When Ir2AuZn3 (P4/mmm) is calculated with HSE06, the calculated band gap Eg is 0.00 eV.

We ran r²SCAN on Li3Pd2Sn (Fddd) and found that its calculated band gap Eg is 0.00 eV.

When Cs2AgVS4 (Fddd) (on the r2SCAN+rVV10 structure) is calculated with HSE06, the calculated band gap Eg is 2.41 eV.

When orthorhombic ordered K0.5Rb1.5PdH2 (Amm2) is calculated with DD-RSH-CAM, the calculated band gap Eg is 2.21 eV.

When monoclinic Fe2CoPt2 intermetallic (C2/m) is calculated with r²SCAN, the calculated band gap Eg is 0.00 eV.

When tetragonal BrCsLi2Se (I4mm) is calculated with HSE06, the calculated band gap Eg is 4.22 eV.

We ran HSE06 on tetragonal lithium neodymium titanium oxide (LiNdTiO4) (P4/nmm) (remark: 4f levels left out) and found that its calculated band gap Eg is 4.07 eV.

When trigonal strontium tantalum oxide (SrTa2O6) (P-31m) is calculated with RS-DDH, the calculated band gap Eg is 6.90 eV. Experiment gives SrTa2O6 (Pnma) a band gap of 4.4 eV (powder, diffuse-reflection absorption spectroscopy).

When hexagonal ClEuHO (P6_3mc) is calculated with HSE06, the calculated band gap Eg is 2.51 eV.

When monoclinic GeLi2O2S2Sr (C2) is calculated with HSE06, the calculated band gap Eg is 4.73 eV.

When monoclinic Mg2Au3Ag4 intermetallic (C2/m) (at p = 10 GPa) is calculated with LDA, the calculated band gap Eg is 0.00 eV.

We ran HSE06 on monoclinic B2F3O3Sb (P2_1) and found that its calculated band gap Eg is 6.62 eV.

When cubic copper chromium telluride (CuCr2Te4) (Fd-3m) (moments aligned in the same direction) is calculated with LDA (VWN), the calculated band gap Eg is 0.00 eV.

When hexagonal ordered ScSb0.5P0.5 (P6_3/mmc) is calculated with r²SCAN+rVV10, the calculated band gap Eg is 0.00 eV.

When monoclinic NH4NaPO3F·H2O (Pc) is calculated with r²SCAN+rVV10, the calculated band gap Eg is 5.62 eV.

We ran r²SCAN on rhombohedral cesium neptunium tantalum oxide (Cs2NpTa3O12) (R-3m) and found that its calculated band gap Eg is 0.89 eV.